Simulation summary

cubic SrFeO3
functional: MS2
net magnetic moment μ: 0.7 μB per atom
measured: saturation moment per atom = 0.7 μB (in a saturating field, 4 K, pulsed-field magnetization along [111])

Mn3O3(AsO4) [Cm]
functional: DFT (r2SCAN)
net magnetic moment μ: 1.1 μB per atom

Mg2Sc3AlS8 [R-3m, rhombohedral]
functional: DFT (r2SCAN)
net magnetic moment μ: 0.0 μB per atom

Fe3IrP2 [Pmc21, orthorhombic]
functional: DFT (r2SCAN)
net magnetic moment μ: 0.0 μB per atom